Compound, Space group, Case, lab value, Theory, Remark, Result
CoMgCl4, P2/m, -, -, r2SCAN+U+rVV10 shifted to the HSE06 gap, -, refractive index n (λ → ∞) 1.79; high-frequency dielectric constant 3.19; n at 589 nm 1.81; optical anisotropy Δn in the long-wavelength limit 0.044; birefringence at 589 nm 0.048; constringence 42
sodium peroxide (NaO), Cmce, -, NaO (P-62m): volume 12.48 Å³/atom (diffraction), HSE06, -, volume 13.0 Å3/atom
In3TlAuCs, P4/nmm, -, -, r2SCAN+rVV10, -, volume 30.2 Å3/atom
CrMoY2C3, Cm, -, -, r²SCAN, -, mean Bader atomic volume of yttrium 14.7 Å3; mean Bader atomic volume of molybdenum 16.7 Å3; mean Bader atomic volume of chromium 10.9 Å3; mean Bader atomic volume of carbon 14.3 Å3
wurtzite-stannite HgCu2GeS4, Pmn21, -, -, r2SCAN with spin–orbit coupling, "The undoped crystal's own electrons and holes change the coefficient by 10 μV/K or more up to 10¹⁹ per cm³ at 600 K and up to 10²⁰ at 900 K, and the second set's often at heavier doping and lower temperature too. Those values, of which some even have their sign reversed, hang on the gap, and on giving electrons and holes the same relaxation time. r2SCAN usually makes a gap too narrow. HSE06 gives these bands a gap of 1.18 eV", undoped conductivity σ along lattice vector c divided by scattering time τ at room temperature 0.0018 ×10¹⁸ per Ω m s; undoped conductivity σ along lattice vector c divided by scattering time τ at 600 K 0.16 ×10¹⁸ per Ω m s; undoped conductivity σ along lattice vector c divided by scattering time τ at 900 K 0.84 ×10¹⁸ per Ω m s
Bi2MgTe4, R-3m, at 300 K, -, r2SCAN+rVV10, -, phonon thermal conductivity (κph) 1.4 W/m-K; lattice contribution to thermal conductivity in the isotopically pure limit 1.5 W/m-K; lattice contribution to the thermal conductivity with 100 nm grains 1.1 W/m-K; thermal diffusivity α (lattice only) 1.2 mm²/s; CV per unit volume 1.24 MJ/(m³ K); heat-capacity-weighted anharmonic phonon linewidth as a percentage of frequency 3.7
Ni4CaO6, Cmcm, -, -, r²SCAN, -, ΔEf -1.48 eV/atom
SnInCu, P21/m, -, -, r²SCAN, -, shortest Cu–Cu distance 2.57 Å; shortest Cu–Sn distance 2.68 Å; shortest Cu–In distance 2.70 Å
InLa4Te2Se, P2/m, -, -, r2SCAN+rVV10, "metallic, and in good metals electrons carry most of the heat", B/G 2.06; vl 3.84 km/s; transverse acoustic velocity 2.09 km/s; Debye-averaged speed of sound 2.33 km/s; T_Debye 216 K; κ_min 0.43 W/m-K
dehydroxylated pyrophyllite (Al2Si4O11), -, B_Si defect, -, the study of a defect in DD-RSH-CAM (with r2SCAN+rVV10's lattice and size correction), -, depth of the defect donor level below the conduction band edge (DD-RSH-CAM functional) 8.20 eV; defect acceptor level above the VBM (DD-RSH-CAM) 3.34 eV; depth of the deepest CTL from the closest band edge (DD-RSH-CAM functional) 3.34 eV
Hf2TeS6, C2/m, "Hf vacancy, in the growth that favours it most", -, r2SCAN+rVV10 with HSE06 band edges, -, E_form at the VBM (q = +2) 0.90 eV; E_form at the VBM (q = +1) 1.28 eV; E_form at the VBM (q = 0) 1.33 eV; E_form at the VBM (q = -1) 2.82 eV; E_form at the VBM (q = -2) 3.86 eV
PdAg3Br7, Cm, -, -, r2SCAN+rVV10, -, distance to the convex hull 56 meV/atom; atomisation energy per atom 2.54 eV/atom; mass density 5.39 g/cm^3
AlAuMgCa, C2/m, "(110) face, 8.1 Å thin film", -, HSE12s, -, workfunction 3.92 eV
CaSiF6·2H2O, P21/c, -, -, HSE06, -, calculated bandgap energy 8.95 eV
Cr3WMo2C6, P3m1, "neutral Mo vacancy (site 1 of 2), 48-atom cell", -, HSE06, -, "near-Fermi-level density of states (DOS, window half-width ≈ 0.4 eV) 0.214 states/eV per atom"
Fe2Y2B2C, C2/m, -, -, r²SCAN, -, Y 4d projected DOS at the Fermi level (states/eV per Y atom) 0.33; Fe 3d projected DOS at the Fermi level (states/eV per Fe atom) 0.54; B 2p projected DOS at the Fermi level (states/eV per B atom) 0.12; C 2p projected DOS at the Fermi level (states/eV per C atom) 0.12
WSe3, Pbcm, -, -, r²SCAN, -, volume 41.8 Å3/atom
orthorhombic strontium stannate, Pnma, [001]–[010] shear strain: +3.6%, unstrained SrSnO3 (Pnma): band gap 4.16 eV, GW (G0W0 from r2SCAN), -, calculated bandgap energy 3.93 eV
B20 cobalt monosilicide, -, -, -, r²SCAN, -, volume 10.5 Å3/atom
Sn2Au9La3, Immm, -, -, r²SCAN, -, N(EF) 0.46 per eV per atom
AlRh2, Pnma, -, -, r²SCAN, -, volume 13.6 Å3/atom
HF3, P21/m, -, -, r2SCAN+D3(BJ), doubtful: it relaxed to a cell whose proportions differ from the given one's by over 8%, median optical excitation energy 11.37 eV
Al3GaO6, R-3, (10-14) face, -, r²SCAN, -, E_surf 1.82 J/m2
Nb2RhSr2TlO9, P-3m1, -, -, r²SCAN, -, modulus of rigidity (G) 99 GPa; E 252 GPa
α-triphosphorus pentanitride, C2/c, -, -, r²SCAN, -, net magnetization 0.00 μB per atom
Hg2(H4TeO6)(H6TeO6)·2H2O, P-1, "(010) face, H (out of HO) termination above O (out of HO), H (out of HO), H, O (out of HO) and O, from the bulk band edges", -, r2SCAN+rVV10, -, surface ionization potential (IP) 5.59 eV
RbYbO2, R-3m, at 300 K, -, r²SCAN, -, percentage ratio of third-order to harmonic forces under classical thermal sampling 18; percentage contribution of four-phonon processes to the scattering of heat-carrying phonons 15; percentage of κ_lat carried by phonon coherences 1
La4O4TeS, Cmmm, -, -, GGA-PBEsol, doubtful, hole effective mass (harmonic mean over directions) 0.603 m₀
CdZn3S3Te, P3m1, -0.75% uniaxial strain along [1-100], -, DD-r2SCANH, -, calculated Eg^dir 1.515 eV
potassium monophosphide (KP), P212121, at 300 kelvin, -, r2SCAN+rVV10, -, phonon thermal conductivity (κph) 1.2 W/m-K; lattice contribution to thermal conductivity in the isotopically pure limit 1.2 W/m-K; lattice contribution to the thermal conductivity with 100 nm grains 0.99 W/m-K; thermal diffusivity α (lattice only) 0.83 mm²/s; CV per unit volume 1.41 MJ/(m³ K); heat-capacity-weighted anharmonic phonon linewidth as a percentage of frequency 3.0
Be3K4O5, C2/c, electron carriers, -, r2SCAN with spin–orbit coupling, -, S at carrier concentration 1e+18 cm⁻³ and T = 600 K -497 uV/K; S at carrier concentration 1e+19 cm⁻³ and T = 600 K -301 uV/K; S at carrier concentration 1e+20 cm⁻³ and T = 600 K -126 uV/K
Mg2GeO4, Fd-3m, Mg 2p3/2 core level, -, HSE06, -, core-level-to-VBM binding energy difference 46.45 eV